## Zn2PBr (Pna21, #33)
DFT (r2SCAN) results
mean atomic volume: 24 Å³/atom

## TiGeO4 (Cmmm, #65), (010) face, 6.4-Å-thick slab
DFT (PBEsol) results
calculated energy gap: 1.8 eV

## InBN2 (R-3m, #166)
DFT (r2SCAN) results
conduction-band density of states effective mass: 0.365 m_e
minimum directional electron effective mass: 0.309 m_e
effective electron mass m_n* in the direction of largest mass: 0.529 m_e
min[E_CB2(k) − E_CB1(k)] for k near the CBM: 3.56 eV
density of states effective mass of holes m_dh: 5.15 m_e
effective hole mass m_h* along the direction of smallest mass: 0.496 m_e

## LiCu(CN)2 (P31m, #157)
DFT (r2SCAN) results
net magnetization: 0.0 μB/atom

## beta-PbO (Pbcm, #57)
DFT (r2SCAN) results
effective mass of electrons: 0.40 m_e

## Zr5NiSb3 (P63/mcm, #193)
anisotropic Eliashberg theory in r2SCAN results
r2SCAN superconducting critical temperature from the anisotropic Eliashberg equations: 0.9 K

## SrGaSiH (P3m1)
GW (G0W0@LDA) results
calculated energy gap: 0.8 eV

## stishovite (SiO2) (P42/mnm, #136), ε = +2% along [100], all other strain components zero
non-SCC DFTB (tight binding) results
elastic strain energy: 5.178 meV/atom
stress along the uniaxial loading direction (positive for tension): 11.03 GPa

## C54 TiSi2 (Fddd, #70), P = 4 GPa
DFT-LDA results
mean atomic volume: 13 Å³/atom
measured: TiSi2 (Fddd) at ambient pressure: volume 14.14 Å³/atom (diffraction)

## InAlPSb (P3m1)
DFT (PBEsol) results
remark: doubtful: it includes the strain energy of another functional's geometry
heat of formation: -0.1 eV per atom

## zinc-blende CdTe, (001) biaxial strain, ε = -2%
DFT-LDA results
lowest zone-center optical phonon frequency (negative if imaginary): 150.2 cm⁻¹

## CuTiBr4 (P21, #4)
r2SCAN+U+rVV10 results
D_calc: 4.70 g/cm3
energy relative to competing phases: 53 meV/atom

## rhombohedral BaTiO3, +3% uniaxial strain parallel to [0001]
DFT (PBEsol) results
average lateral strain: -0.321 %

## cubic MoO3, gap: HSE06, wavelength: 589, thickness: 500
an independent-particle absorption spectrum (r2SCAN, shifted to HSE06's gap) results
calculated energy of the absorption threshold above the fundamental gap: 1.10 eV
polarization-dependent absorption edge shift: 0.00 eV
α(589 nm): 35.51 per μm
theoretical maximum solar cell efficiency for a film 500 nm thick: 7.6 %
refractive index at a wavelength of 589 nm: 4.40
optical birefringence at 589 nm: 0.000
measured: MoO3 (Pnma): refractive index 2.3

## Hf3VN4 (Pm-3m, #221)
DFT (PBEsol) results
remark: not the ground state
lowest zone-center optical phonon frequency (negative if imaginary): 134.2 cm⁻¹

## B2 IrAl, (001) biaxial strain, ε = -0.5%
DFT (PBEsol) results
elastic strain energy: 0.768 meV/atom
mean in-plane stress σ_∥ (positive = tensile): -1.712 GPa